{"compound": "zinc-blende ZnS", "space_group": "F-43m", "method": "PBEsol", "mean linear thermal expansion coefficient at 300 K [10⁻⁶/K]": 6.424, "mean Grüneisen parameter at 300 K": 0.782, "heat capacity at constant pressure at 300 K [J/(mol K)]": 45.18, "entropy at 298.15 K [J/(mol K)]": 58.80, "measured": "linear thermal expansion coefficient = 6.6 10⁻⁶/K (zinc blende, 298 K), Grüneisen parameter = -0.14 (zincblende, low-temperature limit, from thermal expansion), heat capacity = 10.8 cal/(mol K) (sphalerite, 298 K), standard entropy = 57.7 J/(mol K) (298 K, more stable of two crystalline forms)"}
{"compound": "hexagonal PbSc2Te", "space_group": "P-6m2, #187", "method": "PBEsol, harmonic", "ratio of the lowest phonon gap's upper edge to its lower (1 if there is no gap) by PBEsol": 1.3, "zero-point energy by PBEsol [meV per atom]": 25.2, "vibrational entropy at 298 K by PBEsol [J/(mol K)]": 156.8}
{"compound": "rock-salt calcium monoselenide (CaSe)", "space_group": "Fm-3m, #225", "method": "LDA", "mean linear thermal expansion coefficient at 300 K [10⁻⁶/K]": 13.60, "mean Grüneisen parameter at 300 K": 1.451, "heat capacity at constant pressure at 300 K [J/(mol K)]": 48.20, "entropy at 298.15 K [J/(mol K)]": 67.82, "measured": "heat capacity = 11.5 cal/(mol K) (298.15 K), standard entropy = 67 J/(mol K) (single crystal, 298 K)"}
{"compound": "Be5Pt", "space_group": "F-43m", "method": "PBEsol", "lowest optical phonon at the zone centre (negative if imaginary) [cm⁻¹]": 282.0, "mean linear thermal expansion coefficient at 300 K [10⁻⁶/K]": 9.698, "mean Grüneisen parameter at 300 K": 1.588, "heat capacity at constant pressure at 300 K [J/(mol K)]": 102.48, "entropy at 298.15 K [J/(mol K)]": 83.10}
{"compound": "full-Heusler SnNi2Lu", "method": "PET-OMAD-S (machine-learned potential)", "lowest optical phonon at the zone centre (negative if imaginary) [cm⁻¹]": 97.19, "mean linear thermal expansion coefficient at 300 K [10⁻⁶/K]": 16.91, "mean Grüneisen parameter at 300 K": 2.504, "heat capacity at constant pressure at 300 K [J/(mol K)]": 100.56, "entropy at 298.15 K [J/(mol K)]": 163.96}
{"compound": "rock-salt yttrium monosulphide (YS)", "method": "PBEsol", "mean linear thermal expansion coefficient at 300 K [10⁻⁶/K]": 11.07, "mean Grüneisen parameter at 300 K": 1.842, "heat capacity at constant pressure at 300 K [J/(mol K)]": 46.94, "entropy at 298.15 K [J/(mol K)]": 59.20}
{"compound": "rock-salt lead monoselenide (PbSe)", "method": "LDA", "mean linear thermal expansion coefficient at 300 K [10⁻⁶/K]": 17.02, "mean Grüneisen parameter at 300 K": 2.090, "heat capacity at constant pressure at 300 K [J/(mol K)]": 50.62, "entropy at 298.15 K [J/(mol K)]": 98.30, "measured": "linear thermal expansion coefficient = 19 10⁻⁶/K (298 K), Grüneisen parameter = 1.65 (NaCl type), heat capacity = 50.2 J/(mol K), standard entropy = 102.5 J/(mol K) (298 K)"}
{"compound": "Zr5Si3C", "space_group": "P63/mcm", "method": "a learned potential, quasi-harmonic to first order, at constant pressure, on a structure that the potential relaxed and DFT didn't", "heat capacity at constant pressure at 300 K by a learned potential [J/(mol K)]": 198.0}
{"compound": "monoclinic InAlN2", "space_group": "Cm, #8", "method": "PET-OMAD-S (machine-learned potential)", "mean linear thermal expansion coefficient at 300 K [10⁻⁶/K]": 3.386, "mean Grüneisen parameter at 300 K": 0.711, "heat capacity at constant pressure at 300 K [J/(mol K)]": 71.08, "entropy at 298.15 K [J/(mol K)]": 67.56}
{"compound": "tetragonal LiCsBr2", "space_group": "P4/nmm, #129", "method": "a learned potential, harmonic, on a structure that the potential relaxed and DFT didn't", "ratio of the lowest phonon gap's upper edge to its lower (1 if there is no gap) by a learned potential": 1.41, "zero-point energy by a learned potential [meV per atom]": 22.3, "vibrational entropy at 298 K by a learned potential [J/(mol K)]": 183.6}
{"compound": "rhombohedral PdLi3HF2", "space_group": "R3m, #160", "method": "a learned potential, harmonic, at constant volume, on a structure that the potential relaxed and DFT didn't", "harmonic heat capacity at 298 K by a learned potential [J/(mol K)]": 133.0}
{"compound": "sphalerite zinc monoselenide (ZnSe)", "method": "PBEsol", "mean linear thermal expansion coefficient at 300 K [10⁻⁶/K]": 7.078, "mean Grüneisen parameter at 300 K": 0.793, "heat capacity at constant pressure at 300 K [J/(mol K)]": 47.52, "entropy at 298.15 K [J/(mol K)]": 72.50, "measured": "linear thermal expansion coefficient = 7 10⁻⁶/K (300 K), Grüneisen parameter = 0 (zincblende, low-temperature limit, from thermal expansion), heat capacity = 49 J/(mol K) (300 K), standard entropy = 16.8 cal/(mol K) (298 K)"}
{"compound": "NaCl-type tin monoarsenide", "method": "r²SCAN with the coupling to phonons", "Sommerfeld coefficient γ in r2SCAN [mJ/(mol K²)]": 2.25, "measured": "Sommerfeld coefficient = 2.66 mJ/(mol K²) (from 0.4 to 6 K, by thermal relaxation calorimetry, on a crystal)"}
{"compound": "tetragonal SnAuCu", "space_group": "I4/mmm, #139", "method": "PBEsol", "lowest optical phonon at the zone centre (negative if imaginary) [cm⁻¹]": 36.79, "mean linear thermal expansion coefficient at 300 K [10⁻⁶/K]": 19.30, "mean Grüneisen parameter at 300 K": 2.720, "heat capacity at constant pressure at 300 K [J/(mol K)]": 77.01, "entropy at 298.15 K [J/(mol K)]": 135.78}
{"compound": "CaF2-type cobalt disilicide (CoSi2)", "method": "PBEsol", "mean linear thermal expansion coefficient at 300 K [10⁻⁶/K]": 8.063, "mean Grüneisen parameter at 300 K": 1.675, "heat capacity at constant pressure at 300 K [J/(mol K)]": 64.62, "entropy at 298.15 K [J/(mol K)]": 60.75, "measured": "linear thermal expansion coefficient = 10.3 10⁻⁶/K (300 K, powder X-ray diffraction), heat capacity = 65.47 J/(mol K) (298.15 K), standard entropy = 15.3 cal/(mol K) (CaF2 type, 298 K)"}
{"compound": "omega-titanium (Ti)", "system": "under 12 GPa pressure", "method": "PET-OMAD-S (machine-learned potential)", "entropy at 298.15 K [J/(mol K)]": 27.69, "measured": "Ti (P63/mmc) at ambient pressure: standard entropy = 30.5 J/(mol K) (298 K)"}
{"compound": "tetragonal SnCd3Se4", "space_group": "P4/mmm, #123", "method": "PET-OMAD-S (machine-learned potential)", "entropy at 298.15 K [J/(mol K)]": 369.36}
{"compound": "hexagonal ScBaGeH", "space_group": "P-6m2, #187", "method": "PBEsol", "lowest optical phonon at the zone centre (negative if imaginary) [cm⁻¹]": 98.01, "mean linear thermal expansion coefficient at 300 K [10⁻⁶/K]": 14.29, "thermal expansion coefficient across the c axis at 300 K [10⁻⁶/K]": 5.290, "thermal expansion coefficient along the c axis at 300 K [10⁻⁶/K]": 32.28, "mean Grüneisen parameter at 300 K": 1.336, "heat capacity at constant pressure at 300 K [J/(mol K)]": 83.08}
{"compound": "orthorhombic Li2Na2CsCl5", "space_group": "Amm2, #38", "method": "a learned potential, harmonic, at constant volume, on a structure that the potential relaxed and DFT didn't", "harmonic heat capacity at 298 K by a learned potential [J/(mol K)]": 234}
{"compound": "trigonal AlGa2N3", "space_group": "P3m1, #156", "method": "PET-OMAD-S (machine-learned potential)", "entropy at 298.15 K [J/(mol K)]": 88.44}
{"compound": "stishovite (silicon(IV) oxide) (SiO2)", "method": "PBEsol", "mean linear thermal expansion coefficient at 300 K [10⁻⁶/K]": 4.313, "mean Grüneisen parameter at 300 K": 1.242, "heat capacity at constant pressure at 300 K [J/(mol K)]": 42.51, "entropy at 298.15 K [J/(mol K)]": 24.939, "measured": "linear thermal expansion coefficient = 7.8 10⁻⁶/K (stishovite, along a, 300 K), Grüneisen parameter = 1.13 (stishovite, 298 K, ultrasonic pulse), heat capacity = 43.03 J/(mol K) (stishovite, 298 K, calorimetry), standard entropy = 24 J/(mol K) (polycrystal, 298.15 K, thermal relaxation calorimetry)"}
{"compound": "Na3VSe2S2", "space_group": "Cc", "method": "a learned potential, harmonic, on a structure that the potential relaxed and DFT didn't", "ratio of the lowest phonon gap's upper edge to its lower (1 if there is no gap) by a learned potential": 1.4, "zero-point energy by a learned potential [meV per atom]": 31.7, "vibrational entropy at 298 K by a learned potential [J/(mol K)]": 286.4}
{"compound": "monoclinic Mn5O8", "space_group": "C2/m, #12", "method": "a learned potential, harmonic, at constant volume, on a structure that the potential relaxed and DFT didn't", "harmonic heat capacity at 298 K by a learned potential [J/(mol K)]": 237}
{"compound": "cubic Pd4LuCa3", "space_group": "Im-3m, #229", "method": "r²SCAN, quasi-harmonic to first order, at constant pressure, with the electrons' part, if any", "heat capacity at constant pressure at 300 K by r2SCAN [J/(mol K)]": 201.6}